LiInSSe (#24), [100] axis strained uniaxially by +3% by r2SCAN+D3(BJ) → cell volume per atom 24.2 Å3/atom
CuGaC₄N₄ (#215) by LDA → cell volume per atom 18.7 Å3/atom
2H-CuAlO₂ (#194) by r²SCAN → cell volume per atom 9.9 Å3/atom [expt.: volume = 9.99 Å³/atom (diffraction)]
Li₂RaSiS₄ (#121) by PBEsol → cell volume per atom 22.2 Å3/atom
Ca2CdPBi (Cmc21) by r²SCAN → cell volume per atom 27.2 Å3/atom
SrScIn2 (P4/mmm) by r²SCAN → cell volume per atom 27.1 Å3/atom
MgMnSn (P4/nmm) by r²SCAN → cell volume per atom 20.9 Å3/atom
Pb₅SnS₆ (#10) by HSE06 → cell volume per atom 26.2 Å3/atom
GeWO5 (P4/n) by r²SCAN → cell volume per atom 12.2 Å3/atom
Ca₂Y₃LuO₈ (#8) by MACE-MPA-0 (machine-learned potential) → cell volume per atom 14.2 Å3/atom
Ca₂Ag₂BiSb (#26) by HSE06 → cell volume per atom 26.0 Å3/atom
Pd₇Pt₆Cu₁₉ (#166) by r²SCAN → cell volume per atom 13.2 Å3/atom
Ba2LuPO6 (Fm-3m), -0.8% biaxial strain in the (001) plane by HSE06 → cell volume per atom 12.4 Å3/atom
BaRh₂Se₄ (#11) by r²SCAN → cell volume per atom 25.5 Å3/atom
rock-salt GaTe (#225) by OFR2 → cell volume per atom 24.3 Å3/atom [expt.: GaTe (C2/m): volume = 29.94 Å³/atom (diffraction)]
MnAl₂Ge (#63) by r²SCAN → cell volume per atom 14.9 Å3/atom